DFT results

At the DFT-PBEsol level, GaBSb2 [P-4m2] shows a lowest optical phonon frequency at Γ (imaginary shown as negative) of 65.28 cm-1, a coefficient of linear expansion at 300 K averaged over the three principal axes of 5.985 ppm/°C, an α_⊥c(300 K) of 5.434 ppm/°C, a c-axis coefficient of thermal expansion (CTE) at 300 K of 7.088 ppm/°C, a mode-averaged Grüneisen parameter at T = 300 K of 0.818 and a heat capacity C_p at 300 K of 87.80 J/(mol K).
According to PET-OMAD-S (machine-learned potential), TaHfC2 [P-3m1] has a lowest optical phonon frequency at Γ (imaginary shown as negative) of 85.68 cm-1, a coefficient of linear expansion at 300 K averaged over the three principal axes of 5.762 ppm/°C, an α_⊥c(300 K) of 5.403 ppm/°C, a c-axis coefficient of thermal expansion (CTE) at 300 K of 6.479 ppm/°C, a mode-averaged Grüneisen parameter at T = 300 K of 1.603 and a heat capacity C_p at 300 K of 79.16 J/(mol K). As measured, TaHfC2 (alloy, Fm-3m) has a linear thermal expansion coefficient of 7.41 10⁻⁶/K (95.7% dense, 298 to 2273 K).
At the PET-OMAD-S (machine-learned potential) level, Li2CuSn [F-43m] shows a lowest optical phonon frequency at Γ (imaginary shown as negative) of 142.1 cm-1, a coefficient of linear expansion at 300 K averaged over the three principal axes of 23.02 ppm/°C, a mode-averaged Grüneisen parameter at T = 300 K of 1.554, a heat capacity C_p at 300 K of 92.04 J/(mol K) and a 298.15 K entropy of 118.84 J/(mol K).
At the PET-OMAD-S (machine-learned potential) level, Hf2TiC2N [P-3m1] shows a lowest optical phonon frequency at Γ (imaginary shown as negative) of 106.5 cm-1, a coefficient of linear expansion at 300 K averaged over the three principal axes of 5.815 ppm/°C, an α_⊥c(300 K) of 6.227 ppm/°C, a c-axis coefficient of thermal expansion (CTE) at 300 K of 4.990 ppm/°C, a mode-averaged Grüneisen parameter at T = 300 K of 1.543 and a heat capacity C_p at 300 K of 111.72 J/(mol K).
According to DFT-PBEsol, GeSi3 [P3m1] has a lowest optical phonon frequency at Γ (imaginary shown as negative) of 67.54 cm-1, a coefficient of linear expansion at 300 K averaged over the three principal axes of 2.883 ppm/°C, an α_⊥c(300 K) of 2.705 ppm/°C, a c-axis coefficient of thermal expansion (CTE) at 300 K of 3.239 ppm/°C, a mode-averaged Grüneisen parameter at T = 300 K of 0.452 and a heat capacity C_p at 300 K of 83.24 J/(mol K).
At the PET-OMAD-S (machine-learned potential) level, TaRu3 [Pm-3m] shows a lowest optical phonon frequency at Γ (imaginary shown as negative) of 133.1 cm-1, a coefficient of linear expansion at 300 K averaged over the three principal axes of 7.260 ppm/°C, a mode-averaged Grüneisen parameter at T = 300 K of 2.296, a heat capacity C_p at 300 K of 96.16 J/(mol K) and a 298.15 K entropy of 133.36 J/(mol K).
At the DFT-PBEsol level, In2AlN3 [P3m1] shows a lowest optical phonon frequency at Γ (imaginary shown as negative) of 69.84 cm-1, a coefficient of linear expansion at 300 K averaged over the three principal axes of 3.690 ppm/°C, an α_⊥c(300 K) of 4.233 ppm/°C, a c-axis coefficient of thermal expansion (CTE) at 300 K of 2.605 ppm/°C, a mode-averaged Grüneisen parameter at T = 300 K of 0.749 and a heat capacity C_p at 300 K of 111.24 J/(mol K).
According to DFT-PBEsol, AlB2-type ZrB2 [P6/mmm] (at 2.5 GPa) has a lowest optical phonon frequency at Γ (imaginary shown as negative) of 468.1 cm-1, a coefficient of linear expansion at 300 K averaged over the three principal axes of 4.447 ppm/°C, an α_⊥c(300 K) of 3.849 ppm/°C, a c-axis coefficient of thermal expansion (CTE) at 300 K of 5.641 ppm/°C, a mode-averaged Grüneisen parameter at T = 300 K of 1.319 and a heat capacity C_p at 300 K of 47.73 J/(mol K). Experiment gives ZrB2 (P6/mmm) at ambient pressure a linear thermal expansion coefficient of 6.6 10⁻⁶/K (polycrystal, in the basal plane, 298 to 1023 K, high-temperature X-ray diffraction) and a heat capacity of 11.53 cal/(mol K) (single crystal, 298.15 K). Experiment gives ZrB2 (hexagonal, P6/mmm) at ambient pressure a linear thermal expansion coefficient of 6.9 10⁻⁶/K (293 to 1273 K) and a linear thermal expansion coefficient of 5.9 10⁻⁶/K (along c, 298 to 1273 K).
At the DFT-PBEsol level, hcp Re [P63/mmc] (at 8 GPa) shows a lowest optical phonon frequency at Γ (imaginary shown as negative) of 100.3 cm-1, a coefficient of linear expansion at 300 K averaged over the three principal axes of 4.921 ppm/°C, an α_⊥c(300 K) of 5.314 ppm/°C, a c-axis coefficient of thermal expansion (CTE) at 300 K of 4.135 ppm/°C, a mode-averaged Grüneisen parameter at T = 300 K of 2.269 and a heat capacity C_p at 300 K of 24.68 J/(mol K). As measured, Re (P63/mmc) at ambient pressure has a linear thermal expansion coefficient of 6.25 10⁻⁶/K (along c, 293 to 1200 K), a Grüneisen parameter of 2.44 and a heat capacity of 25.47 J/(mol K). As measured, Re (hcp (A3), P63/mmc) at ambient pressure has a linear thermal expansion coefficient of 6.7 10⁻⁶/K (in the basal plane, 293 to 773 K). As measured, Re (hexagonal, P63/mmc) at ambient pressure has a linear thermal expansion coefficient of 6.6 10⁻⁶/K.
At the DFT (LDA) level, half-Heusler MgPtSb [F-43m] shows a lowest optical phonon frequency at Γ (imaginary shown as negative) of 141.0 cm-1, a coefficient of linear expansion at 300 K averaged over the three principal axes of 10.82 ppm/°C, a mode-averaged Grüneisen parameter at T = 300 K of 1.805, a heat capacity C_p at 300 K of 72.81 J/(mol K) and a 298.15 K entropy of 107.43 J/(mol K).
At the PET-OMAD-S (machine-learned potential) level, Hf2CN [P4/mmm] shows a lowest optical phonon frequency at Γ (imaginary shown as negative) of 150.4 cm-1, a coefficient of linear expansion at 300 K averaged over the three principal axes of 6.603 ppm/°C, an α_⊥c(300 K) of 6.802 ppm/°C, a c-axis coefficient of thermal expansion (CTE) at 300 K of 6.204 ppm/°C, a mode-averaged Grüneisen parameter at T = 300 K of 1.804 and a heat capacity C_p at 300 K of 77.64 J/(mol K).
According to PET-OMAD-S (machine-learned potential), Ta2ZrC3 [I4/mmm] has a lowest optical phonon frequency at Γ (imaginary shown as negative) of 127.0 cm-1, a coefficient of linear expansion at 300 K averaged over the three principal axes of 5.681 ppm/°C, a mode-averaged Grüneisen parameter at T = 300 K of 1.752, a heat capacity C_p at 300 K of 111.60 J/(mol K) and a 298.15 K entropy of 122.34 J/(mol K).
According to DFT-PBEsol, NbP [I4_1md] (pressure: 6 GPa) has a lowest optical phonon frequency at Γ (imaginary shown as negative) of 193.8 cm-1, a coefficient of linear expansion at 300 K averaged over the three principal axes of 4.522 ppm/°C, a mode-averaged Grüneisen parameter at T = 300 K of 1.331, a heat capacity C_p at 300 K of 42.14 J/(mol K) and a 298.15 K entropy of 40.12 J/(mol K).
At the DFT-PBEsol level, PbF2 [Fm-3m] (at 15 GPa) shows a lowest optical phonon frequency at Γ (imaginary shown as negative) of 187.6 cm-1, a coefficient of linear expansion at 300 K averaged over the three principal axes of 6.840 ppm/°C, a mode-averaged Grüneisen parameter at T = 300 K of 1.150, a heat capacity C_p at 300 K of 68.85 J/(mol K) and a 298.15 K entropy of 94.20 J/(mol K). As measured, PbF2 (Fm-3m) at ambient pressure has a linear thermal expansion coefficient of 25.4 10⁻⁶/K (295 K, X-ray diffraction). As measured, PbF2 (beta, Fm-3m) at ambient pressure has a standard entropy of 114.43 J/(mol K). As measured, PbF2 (fluorite, Fm-3m) at ambient pressure has a Grüneisen parameter of 2.08 (thermal expansion data). As measured, PbF2 (β, Fm-3m) at ambient pressure has a heat capacity of 17.75 cal/(mol K) (298 K).
At the DFT-PBEsol level, ordered Cd0.5Zn0.5S0.5Se0.5 [R3m] shows a lowest optical phonon frequency at Γ (imaginary shown as negative) of 44.77 cm-1, a coefficient of linear expansion at 300 K averaged over the three principal axes of 6.279 ppm/°C, a mode-averaged Grüneisen parameter at T = 300 K of 0.685, a heat capacity C_p at 300 K of 47.14 J/(mol K) and a 298.15 K entropy of 73.44 J/(mol K).
According to PET-OMAD-S (machine-learned potential), atokite (Pd3Sn) has a lowest optical phonon frequency at Γ (imaginary shown as negative) of 114.0 cm-1, a coefficient of linear expansion at 300 K averaged over the three principal axes of 12.88 ppm/°C, a mode-averaged Grüneisen parameter at T = 300 K of 2.473, a heat capacity C_p at 300 K of 99.00 J/(mol K) and a 298.15 K entropy of 152.36 J/(mol K). In experiments on it, the linear thermal expansion coefficient is 12.8 10⁻⁶/K (293 K).